Simulation summary

- MgAlO(PO4) (P21/c), electrons: r2SCAN with spin–orbit coupling maximum power factor divided by relaxation time at 300 K 2.9 ×10¹⁰ W/(m K² s), maximum power factor divided by relaxation time at 600 K 8.2 ×10¹⁰ W/(m K² s), maximum power factor divided by relaxation time at 900 K 15 ×10¹⁰ W/(m K² s)
- SrYAu2Zn2 (P-3m1, #164): BEEF-vdW formation energy per atom -0.62 eV/atom
- LiBiZnO4 (Imma): r²SCAN electric field gradient Vzz at Li -0.014 ×10²¹ V/m², (Vxx − Vyy)/Vzz at the Li site 0.22, magnitude of e²qQ/h at the Li site 0.014 MHz, Li NQR frequency ν_NQR (highest line) 0.007 MHz, electric field gradient Vzz at Bi -38.0 ×10²¹ V/m², (Vxx − Vyy)/Vzz at the Bi site 0.67
- Pd5AlP (P4/mmm): r²SCAN product of resistivity and electron mean free path along the least favourable axis 38.0 ×10⁻¹⁶ Ω m²
- NiRh2Pt6 (C2/m, #12): r²SCAN C46 7.5 GPa
- SbOF3 (Imma): HSE calculated electronic band gap 4.09 eV
- Sc6AsSe3S2 (C2/m, #12): r²SCAN unscreened free-electron (Drude) plasma energy 3.49 eV, lowest bare plasma energy over all polarisations 2.68 eV, lowest plasmon frequency 18.62 eV, plasmonic FOM (−Re ε/Im ε) at 633 nm 0.57, solar-weighted absorptance of an optically thick sample 48 %, fraction of daylight transmitted by a 10-nm-thick film 71 %
- Cu2ZnO4 (I41/a, #88): r²SCAN mn* parallel to the (001) plane 3.4 m_e, electron effective mass along c 1.7 m_e
- α-lanthanum scandium borate, (11-1)-oriented surface, terminated by O over 2 O: r²SCAN outward displacement of the outermost O atoms relative to the slab centre -0.13 Å
- C5H12CuN2O4 (P-1): r2SCAN+rVV10 bulk modulus B0 17 GPa
- Nb12PtAl3 (Pmmm, #47): r²SCAN mean atomic volume 17.4 Å^3/atom
- zinc-blende GaAs (F-43m), Ru on Ga's site: r2SCAN with HSE06 band edges emission FWHM at 300 K for electron capture in charge state +1 0.25 eV
- TiSi2-type titanium digermanide, [100] axis strained uniaxially by +3%: HISS+SOC mean atomic volume 15.8 Å^3/atom [experiment: unstrained TiGe2 (Fddd): volume 15.97 Å³/atom (diffraction)]
- Cd2MnHgTe4 (Pmm2, #25), Bi at the Mn position (Bi(Mn)), 1 out of 4: rMS-RPBEl (remark: doubtful: the moment doesn't fit the electron count, so bands are partly filled on this k-mesh) total magnetic moment per cell 4.804 μ_B, maximum local spin moment 4.348 μ_B
- ScOBr on MoTe2: r2SCAN+rVV10 with HSE06 band edges (remark: this method failed a lab check: barrier for holes) valence band step from ScOBr to MoTe2 3.06 eV
- Li5NBr2 (Immm), holes: HSE06 with spin–orbit coupling (remark: The holes are so heavy that they may hop rather than move in bands, which the calculation assumes) Seebeck coefficient at 600 K and a carrier concentration of 1e+18 cm⁻³ 870 μV/K, Seebeck coefficient at 600 K and a carrier concentration of 1e+19 cm⁻³ 672 μV/K, Seebeck coefficient at 600 K and a carrier concentration of 1e+20 cm⁻³ 473 μV/K, Seebeck coefficient at 600 K and a carrier concentration of 1e+21 cm⁻³ 275 μV/K
- Sc6Co2In (Immm, #71): r²SCAN net magnetic moment μ 0.01 μ_B/atom
- In2BSbAs2 (Imm2, #44), [100] axis strained uniaxially by +0.5%: GGA-PBEsol N(E) within ~0.2 eV of EF 0.151 states/eV per atom, strain energy per atom 0.075 meV/atom, σ (uniaxial, tension positive) 0.326 GPa
- BaAl2Ge2O8 feldspar, Tb at the Ba position (Tb(Ba)): r2SCAN with HSE06 band edges number of unpaired non-4f electrons (q = +1) 0.00, number of unpaired non-4f electrons (q = 0) 1, number of unpaired non-4f electrons (q = -1) 0.00
- Al2In2PAsSb2 (Fmm2, #42), [100] axis strained uniaxially by -2%: GGA-PBEsol frequency of the lowest Γ-point optical mode (negative values denote imaginary frequencies) 55.77 1/cm
- YPt2ZnGa (I-4m2, #119): r²SCAN plasma frequency ωp 5.56 eV, Fermi velocity vF (rms) 6.99 ×10⁵ m/s, resistivity–mean free path product (ρλ) 11.5 ×10⁻¹⁶ Ω m², lowest free-carrier plasma energy 4.79 eV, largest intraband plasma frequency 5.90 eV, ρλ along the most favorable axis 10.1 ×10⁻¹⁶ Ω m²
- CaHfN2 (R-3m, #166): HSE calculated smallest direct gap 2.33 eV, bandgap calculated with spin–orbit coupling (SOC) 1.40 eV
- VGa2Al8 (P-1, #2), (001)-oriented surface, 13.9 Å thick film: PET-OMAD-S (machine-learned potential) surface formation energy 0.88 J m-2
- Al2S3 (aluminium sulfide) (Cmc21, #36): r2SCAN+rVV10 C11 143 GPa, C12 18.9 GPa, C13 38.0 GPa, C22 42.4 GPa, C23 8.7 GPa, C33 179 GPa
- orthorhombic nickel germanide (Pnma, #62): MACE-MPA-0 (machine-learned potential) frequency of the lowest Γ-point optical mode (negative values denote imaginary frequencies) 96.02 1/cm
- BaPt3Ge2 (C2/m, #12): r²SCAN Fermi-level density of states 0.44 per eV per atom
- CaYV2O6 (Pc, #7): r2SCAN+U net magnetic moment μ 0.00 μ_B/atom
- MgFe2PaO6 (R3, #146): r2SCAN+U valence band effective density of states Nv at 300 K 1e+21 cm^-3, energy separation to the next valence band of the same spin 1.50 eV, energy offset to the valence-band maximum of the other spin channel 0.96 eV
- Ti3SnN2 (P63/mmc, #194): r²SCAN plasma frequency ωp 3.75 eV, Fermi velocity vF (rms) 3.25 ×10⁵ m/s, resistivity–mean free path product (ρλ) 12.8 ×10⁻¹⁶ Ω m², lowest free-carrier plasma energy 3.68 eV, largest intraband plasma frequency 3.78 eV, ρλ along the most favorable axis 12.5 ×10⁻¹⁶ Ω m²
- NiAgSb6 (C2/m, #12), Sb-121 Moessbauer spectrometry: r2SCAN+rVV10 average Mössbauer isomer shift (IS) referenced to InSb -1.87 mm/s
- olivine magnesium orthosilicate: r²SCAN E_above_hull 0.0 meV/atom, cohesive energy (E_coh) 5.86 eV/atom, ρ_calc 3.23 g/cc [experiment: density 3.21 g/cm³ (olivine)]
- Ag3Zn4Ga2 (P3m1): r²SCAN partial DOS of Ag 4d states at EF per eV and Ag atom 0.043, partial DOS of Zn 3d states at EF per eV and Zn atom 0.006, partial DOS of Ga 4s states at EF per eV and Ga atom 0.10, partial DOS of Ga 4p states at EF per eV and Ga atom 0.32